DFT results

Pb3InS3Br [P3m1] | r2SCAN | magnetic moment: 0.0 μB per atom
(331) cubic LiRuGa2 surface [#225] | r²SCAN+rVV10 | surface energy: 1.3 J/m²
γ-CuI [#216] | PET-OMAD-S+D3(BJ) (machine-learned potential) | volume: 25 Å³ per atom; vs experimental value: volume = 27.74 Å³/atom (diffraction)
tetragonal Cs4Cl3 [#123] | PBE | density: 2.90 g/cm³ | energy above competing phases: 28 meV/atom | cohesive energy: 2.72 eV/atom | states at Fermi level: 0.17 per eV per atom